First-principles data

1. Y2S3 (C2/m): PBEsol, quasi-harmonic to first order, at constant pressure heat capacity at constant pressure at 300 K by PBEsol 116.0 J/(mol K)
2. Li2O (Fm-3m): PET-OMAD-S (machine-learned potential) lowest optical phonon at the zone centre (negative if imaginary) 441.9 cm⁻¹, mean linear thermal expansion coefficient at 300 K 21.21 10⁻⁶/K, mean Grüneisen parameter at 300 K 1.392, heat capacity at constant pressure at 300 K 53.88 J/(mol K), entropy at 298.15 K 37.05 J/(mol K) [observed: linear thermal expansion coefficient 33.6 10⁻⁶/K (300 to 1280 K, mean linear coefficient), heat capacity 54.1 J/(mol K) (298 K), standard entropy 38 J/(mol K) (cubic)]
3. silver monoiodide (AgI) (No. 62): PET-MAD, harmonic (on a structure that the potential relaxed and DFT didn't) ratio of the lowest phonon gap's upper edge to its lower (1 if there is no gap) by a learned potential 1, zero-point energy by a learned potential 12.7 meV per atom, vibrational entropy at 298 K by a learned potential 115.6 J/(mol K), harmonic heat capacity at 298 K by a learned potential 49.2 J/(mol K) [observed: AgI (iodargyrite, P63mc): standard entropy 115.5 J/(mol K) (298 K); AgI (phase not stated): heat capacity 57 J/(mol K) (298 K)]
4. L21 VFe2Al: PET-OMAD-S (machine-learned potential) lowest optical phonon at the zone centre (negative if imaginary) 243.3 cm⁻¹, mean linear thermal expansion coefficient at 300 K 7.876 10⁻⁶/K, mean Grüneisen parameter at 300 K 1.659, heat capacity at constant pressure at 300 K 86.64 J/(mol K), entropy at 298.15 K 83.08 J/(mol K)
5. BeSO4 (I-4): PBEsol entropy at 298.15 K 79.68 J/(mol K) [observed: standard entropy 77.9 J/(mol K) (298.15 K)]
6. PbCdSe2 (No. 166): PBEsol lowest optical phonon at the zone centre (negative if imaginary) 62.41 cm⁻¹, mean linear thermal expansion coefficient at 300 K 18.30 10⁻⁶/K, mean Grüneisen parameter at 300 K 2.132, heat capacity at constant pressure at 300 K 101.36 J/(mol K), entropy at 298.15 K 190.40 J/(mol K)
7. cubic dilithium sulfide (Li2S): PBEsol lowest optical phonon at the zone centre (negative if imaginary) 337.9 cm⁻¹, mean linear thermal expansion coefficient at 300 K 21.91 10⁻⁶/K, mean Grüneisen parameter at 300 K 1.222, heat capacity at constant pressure at 300 K 63.81 J/(mol K), entropy at 298.15 K 58.95 J/(mol K) [observed: standard entropy 61 J/(mol K) (298 K)]
8. Sr2NCl (R-3m): PET-OMAD-S (machine-learned potential) lowest optical phonon at the zone centre (negative if imaginary) 107.1 cm⁻¹, mean linear thermal expansion coefficient at 300 K 17.65 10⁻⁶/K, thermal expansion coefficient across the c axis at 300 K 13.43 10⁻⁶/K, thermal expansion coefficient along the c axis at 300 K 26.09 10⁻⁶/K, mean Grüneisen parameter at 300 K 1.558, heat capacity at constant pressure at 300 K 95.20 J/(mol K)
9. Ir3Zn2Ge (P-3m1): a learned potential, quasi-harmonic to first order, at constant pressure, on a structure that the potential relaxed and DFT didn't heat capacity at constant pressure at 300 K by a learned potential 144.6 J/(mol K)
10. indium(II) sulfide (InS) (No. 58): r2SCAN, quasi-harmonic to first order, at constant pressure heat capacity at constant pressure at 300 K by r2SCAN 46.4 J/(mol K) [observed: heat capacity 11.502 cal/(mol K) (298 K)]
11. c-boron monophosphide (BP), under 10 GPa pressure: PBE mean linear thermal expansion coefficient at 300 K 2.235 10⁻⁶/K, mean Grüneisen parameter at 300 K 0.632, heat capacity at constant pressure at 300 K 28.24 J/(mol K), entropy at 298.15 K 18.948 J/(mol K) [observed: BP (F-43m) at ambient pressure: standard entropy 27 J/(mol K); BP (cubic, F-43m) at ambient pressure: heat capacity 29.6 J/(mol K); BP (zincblende, F-43m) at ambient pressure: linear thermal expansion coefficient 2.94 10⁻⁶/K]
12. NbAs2 (C2/m): PET-OMAD-S (machine-learned potential) lowest optical phonon at the zone centre (negative if imaginary) 131.1 cm⁻¹, mean linear thermal expansion coefficient at 300 K 8.157 10⁻⁶/K, mean Grüneisen parameter at 300 K 1.371, heat capacity at constant pressure at 300 K 70.59 J/(mol K), entropy at 298.15 K 90.78 J/(mol K)
13. cubic double perovskite strontium aluminum niobate (Sr2AlNbO6): r2SCAN, harmonic ratio of the lowest phonon gap's upper edge to its lower (1 if there is no gap) by r2SCAN 1.17, zero-point energy by r2SCAN 65.3 meV per atom, vibrational entropy at 298 K by r2SCAN 199 J/(mol K), frequency of the octahedra's tilt (negative if imaginary) by r2SCAN 44 cm⁻¹
14. ZrTiTc (No. 107): a learned potential, harmonic, at constant volume, on a structure that the potential relaxed and DFT didn't harmonic heat capacity at 298 K by a learned potential 70.5 J/(mol K)
15. La2HgO2S2 (No. 137): self-consistent phonons (a learned potential corrected by r2SCAN, on DFT's structure as the potential relaxed it when warm) temperature from which it is stable by SCPH in a potential corrected to r2SCAN 0.0 K, static frequency of the softest mode that doubles the cell at 300 K by SCPH in a potential corrected to r2SCAN 17 cm⁻¹, static frequency of the lowest optical mode at Γ at 300 K by SCPH in a potential corrected to r2SCAN 27 cm⁻¹, lowest static frequency in the superlattice at 300 K by SCPH in a potential corrected to r2SCAN 17 cm⁻¹, vibrational entropy at 300 K by SCPH in a potential corrected to r2SCAN 221.9 J/(mol K), vibrational free energy at 300 K by SCPH in a potential corrected to r2SCAN -12.5 meV per atom
16. gadolinium(III) nitride (GdN) (No. 225): r2SCAN, harmonic ratio of the lowest phonon gap's upper edge to its lower (1 if there is no gap) by r2SCAN 1, zero-point energy by r2SCAN 46.5 meV per atom, vibrational entropy at 298 K by r2SCAN 52.6 J/(mol K)